formula	symmetry	system	functional	result	measured
HfGaGe	Cmcm	-	r2SCAN meta-GGA	electronic density of states N(EF) with SO coupling 0.36 per eV per atom	-
Sr2Au4AgSn3	P-4m2	+2% biaxial strain in the (001) plane, other dimensions held	v2-sregTM	electronic density of states near the Fermi level (within about 0.2 eV) 0.369 states/eV per atom	-
ilmenite CdTiO3	R-3	-	r2SCAN meta-GGA	depth of the electron polaron state below the conduction band minimum 0.81 eV; energy gain on self-trapping of an excess electron 0.22 eV; E_CBM − E_level for an electron self-trapped on titanium 0.81 eV	-
rock-salt EuO	-	-	vdW-DF3-opt2	G_iso 68.7 GPa; polycrystalline Young's modulus E 170 GPa; isotropic Poisson ratio ν 0.241; stiffness matrix element C11 232 GPa; stiffness matrix element C12 48.0 GPa; stiffness matrix element C13 48.0 GPa	C11 = 190 GPa (ultrasonic velocity), C12 = 42.5 GPa (78 K)